Simulation summary

When tetragonal Zr2Pd2AlBi in I-42d is calculated with DFT-r2SCAN, the E above hull is 13 meV per atom, the cohesive energy is 4.96 eV per atom, the ρ is 8.23 g/cm3 and the formation energy with SOC is -0.695 eV per atom.
As measured, CoSe2 (Pnnm) has a density of 7.22 g/cm³ (hastite, calculated from X-ray cell). When orthorhombic CoSe2 in Pnnm is calculated with DFT-r2SCAN, the lattice constant a is 4.883 Å, the b is 5.792 Å, the lattice parameter c is 3.605 Å, the ρ is 7.063 g/cm3, the average nearest-neighbor distance ⟨d_NN⟩ is 2.386 Å and the shortest interatomic distance is 2.386 Å.
When La3Pd2Al7 in R-3m is calculated with DFT-r2SCAN, the CIELAB lightness L* is 81, the a* (CIELAB colour) is 0.00, the CIE 1976 b* coordinate is -1 and the CIE 1976 a,b chroma is 1.
We ran DFT-r2SCAN on monoclinic Pt3CuGa in C2/c and found that its mean atomic volume is 14 Å^3/atom.
When a calcium vacancy defect in orthorhombic BaCaO2 in Pnma is calculated with r2SCAN with HSE06 band edges (remark: further charges may be stable), the zero-phonon line for electron capture in charge state -1 is 3.12 eV, the relaxation energy E_rel (electron capture, initial charge -1) is 0.96 eV, the mean phonon energy ħω for electron capture at q = -1 is 42 meV, the S (Huang–Rhys, lower bound) for e⁻ capture at q = -1 is 22.8, the classical activation energy for non-radiative electron capture by a centre of charge -1 is 1.21 eV and the luminescence band maximum for radiative capture of an electron by the defect with charge -1 is 2.16 eV.
When monoclinic Na2Pt(SeO3)2 in C2/m is calculated with DFT-r2SCAN, the valence-band separation E_v1 − E_v2 is 0.28 eV.
When monoclinic Y3CuSe6 in P21/m is calculated with DFT-r2SCAN, the mean atomic volume is 23 Å^3/atom.
When Ba2B10O17 (P-1) is measured, the volume is 10.64 Å³/atom (296 K, diffraction). When triclinic Ba2B10O17 in P-1 is calculated with RPBE (remark: it relaxed far from the starting structure), the mean atomic volume is 12 Å^3/atom.